TiRhPtCu [F-43m]
functional: DFT (r2SCAN)
volume: 13.9 Å³ per atom

La6MoO12 [R-3], at 300 K
functional: DFT (r2SCAN)
lattice thermal conductivity (a): 2.8 W/(m K)
lattice thermal conductivity (b): 2.8 W/(m K)
lattice thermal conductivity (c): 3.7 W/(m K)

β-PbO
functional: r2SCAN+rVV10
lattice constant a: 5.931 Å
lattice constant b: 5.509 Å
lattice constant c: 4.706 Å
density: 9.642 g/cm³
mean distance to the nearest neighbour: 2.226 Å
mean distance from Pb to its 4 nearest neighbours: 2.353 Å
experiment: a = 5.489, b = 5.891, c = 4.775 Å (diffraction, on the paper's own axes), density = 9.63 g/cm³ (massicot)

Y3Au2Zn3 [Cmcm]
functional: DFT (r2SCAN)
formation energy: -0.64 eV per atom

Sr2InAl3 [Cm]
functional: DFT (r2SCAN)
theoretical band gap: 0.00 eV

Sc2MgCoC [P4/mmm]
functional: DFT (r2SCAN)
mean interband ε2 from 800 to 2500 nm: 31

cubic GaAs(110) with a tetragonal Pr2O2Te(103) overlayer
functional: r2SCAN+rVV10
work of separation: 0.594 J/m²
shortest distance across: 1.95 Å
interface dipole: -1.06 eV

hexagonal delafossite CuScO2, H_i center
functional: r2SCAN with HSE06 band edges
zero phonon line (hole capture at charge -1): 2.08 eV
relaxation energy (hole capture at charge -1): 0.44 eV
mean phonon energy (hole capture at charge -1): 70 meV
classical barrier to nonradiative capture (hole capture at charge -1): 1.55 eV
emission peak if radiative (hole capture at charge -1): 1.64 eV
emission width at 300 K (hole capture at charge -1): 0.44 eV